DFT results

crystal & symmetry & case & experiment & functional & remark & result \\
\hline
Rb2K2CdBi2 & R-3m & - & - & DFT (PBEsol) & - & heat of formation -0.34 eV atom⁻¹ \\
PtCu4Au & Immm & - & - & DFT (r2SCAN) & - & bandwidth of hyperbolic dispersion 0.00 eV; ⟨ε_2^inter⟩ (800–2500 nm) 23 \\
KFe2Se3 & Cmcm & - & - & DFT (r2SCAN) & - & molecular-field ordering temperature 1750 K; Curie-Weiss temperature θ_CW -1260 K; spin wave (SW) bandwidth W_SW 271 meV; spin-wave velocity along the fastest direction 85 km s⁻¹ \\
Pt3TiO8(0001) surface & R-3m & - & - & r2SCAN+rVV10 & - & surface energy per unit area 0.23 J/m2 \\
Ba2BN2H & Pnma & - & - & DFT (r2SCAN) & - & occupation n_5p per Ba atom 6.0; band center ε_5p − E_VBM of occupied Ba states -11.76 eV; occupation n_2p per B atom 1.6; band center ε_2p − E_VBM of occupied B states -2.67 eV; occupation n_2p per N atom 4.5; band center ε_2p − E_VBM of occupied N states -1.90 eV \\
PbFCl-type YSF & - & v_S defect & - & r2SCAN with HSE06 band edges & further charges may be stable & ZPL for capture of a valence-band hole (initial charge state +1) 2.06 eV; avg. phonon energy (h⁺ capture at q = +1) 30 meV \\
ZrPtO4 & I41md & on the lattice of TiPtO4 & - & DFT (PBEsol) & - & lowest optical phonon frequency at Γ (imaginary shown as negative) -149.9 1/cm \\
PtC & R-3m & - & - & r2SCAN+rVV10 & - & net magnetization 0.00 μB per atom \\
ordered K0.5Na0.5PbAs & P3m1 & - & - & r2SCAN shifted to the HSE06 gap + spin-orbit coupling & - & refractive index in the long-wavelength limit 3.59; high-frequency dielectric constant ε_∞ 12.9; n(589 nm) 3.96; Δn(λ → ∞) 0.527; 589 nm birefringence 1.222; threshold energy for direct absorption of 1 per micrometer 0.45 eV \\
Ba2LaTaO6 & C2/m & K_Ba defect & - & hybrid DFT (HSE06) & - & transition level ε(+1/-1) measured from the VBM 0.93 eV; transition level ε(+1/-1) measured down from the CBM 4.17 eV \\
CaCo4Sn6 & I-42m & - & - & DFT (r2SCAN) & - & bulk modulus K 107 GPa \\
Y2VSbO8 & I-4m2 & - & - & DFT (r2SCAN) & - & calculated lowest direct band-gap energy E_dir 3.886 eV \\
Sn3O4 & P42/mbc & H_i defect & - & r2SCAN with HSE06 band edges & - & full width at half maximum of the emission band at 300 K for hole capture at charge -1 0.46 eV \\
BaZnP & C2/m & - & - & r2SCAN+rVV10 & - & avg. Bader vol. (Ba) 28.3 Å^3; avg. Bader vol. (Zn) 19.8 Å^3; avg. Bader vol. (P) 33.6 Å^3 \\
Sr2Hf3O8(31-1) surface & C2/m & - & - & DFT (r2SCAN) & - & surface energy per unit area 0.90 J/m2 \\
C13H11CoNO6 & P-1 & - & - & r2SCAN+rVV10 & - & B/G ratio 2.98; speed of sound (longitudinal) 4.80 km s⁻¹; S-wave velocity V_S 2.31 km s⁻¹; mean sound speed 2.60 km s⁻¹; Debye temperature θ_D 368 K; κ_L,min 1.2 W/(m K) \\
monoclinic Co4Al13 & C2/m & - & - & DFT (r2SCAN) & - & avg. Bader vol. (Co) 30.5 Å^3; avg. Bader vol. (Al) 8.9 Å^3 \\
CaGd2Ni2Sn7(151) surface & Cmmm & - & - & DFT (r2SCAN) & on (151), next to Ni & H2 dissociation barrier relative to the adsorbed molecule at the r2SCAN level 0.23 eV; r2SCAN transition-state energy for H2 dissociation 0.02 eV \\
Y2Pd4AlSi3 & P-4m2 & - & - & DFT (r2SCAN) & - & interband contribution to ε_2 at 0.5 eV 73; interband contribution to ε_2 at 0.75 eV 38; interband contribution to ε_2 at 1 eV 26; interband contribution to ε_2 at 1.25 eV 18; interband contribution to ε_2 at 1.5 eV 13; interband contribution to ε_2 at 2 eV 9.1 \\
SrMoO3 & Ibam & - & - & r2SCAN+U & - & avg. Bader charge (Sr) 1.63 e; avg. Bader charge (Mo) 2.33 e; avg. Bader charge (O) -1.32 e \\
ScPo & P63/mmc & - & volume 26.50 Å³/atom (diffraction) & DFT (r2SCAN) & - & V/N 28.1 Å³ per atom \\
Mo2MnSnN & P4/mmm & - & - & DFT (r2SCAN) & - & interband contribution to ε_2 at 0.5 eV 80; interband contribution to ε_2 at 0.75 eV 50; interband contribution to ε_2 at 1 eV 39; interband contribution to ε_2 at 1.25 eV 29; interband contribution to ε_2 at 1.5 eV 32; interband contribution to ε_2 at 2 eV 23 \\
TiMo3S4Te4 & P3m1 & uniaxially strained by +0.5% along [11-20] & - & DFT (LDA) & - & N(E) within ~0.4 eV of E_F 0.321 states/eV per atom \\
ordered Ga0.5Al0.5N & Pmc21 & - & - & DFT (r2SCAN) & - & bulk modulus K 204 GPa \\